First-principles data

Crystal	Space group	System	Method	Remark	Result	observed
monoclinic Ba2In2O5	C2/m, #12	(001) face, 11.9 Å film	HSE06	-	calculated minimum vertical band gap 2.638 eV	Ba2In2O5 (Ima2): optical gap 2.94 eV (at an unstated temperature, by diffuse reflectance spectroscopy, on a polycrystal)
rhombohedral BiAsTeSe2	R3m, #160	-	r²SCAN+rVV10	-	slope of E_g versus pressure -150 meV/GPa; calculated change in band gap per unit volumetric strain 4.73 eV; calculated volume deformation potential of the minimum direct band gap 4.73 eV; B 31.6 GPa	-
monoclinic Li2ZnSnS4	Pc, #7	-	r2SCAN	-	average electron effective mass 0.48 m_e	-
monoclinic PbMgCrCl6	Cc, #9	-	r²SCAN+U+rVV10	-	Cr–Cl nearest-neighbor distance 2.41 Å; Mg–Cl nearest-neighbor distance 2.45 Å; Pb–Cl nearest-neighbor distance 2.80 Å	-
tetragonal MnRh5S	P4/mmm, #123	-	r2SCAN	metallic, and in good metals electrons carry most of the heat	B/G ratio 2.31; longitudinal acoustic velocity 5.79 km s⁻¹; sound velocity v_T (shear mode) 3.03 km s⁻¹; Debye sound velocity v_D 3.39 km s⁻¹; Debye temp. 419 K; theoretical minimum κ_L 1.1 W/(m·K)	-
orthorhombic Ba2BiInS5	Cmc21, #36	on the r2SCAN+rVV10 structure	B3LYP	-	calculated VBM–CBM gap 2.60 eV	band gap 1.55 eV
orthorhombic CrMo2Co6Zn3	Cmmm, #65	-	r2SCAN	-	min. optical phonon freq. at Γ (imag. as negative) 128.6 cm⁻¹	-
hexagonal WRh3	P63/mmc, #194	-	PBEsol+SOC	-	superconducting gap Δ 0.033 meV; London magnetic penetration depth 52 nm; coherence length 1700 nm; electronic specific heat coefficient γ including electron-phonon enhancement 10 mJ/(K² mol of formula units); total DOS at the Fermi level (both spins) 0.78 per eV per atom; unscreened plasma energy ħω_pl 4.4 eV	-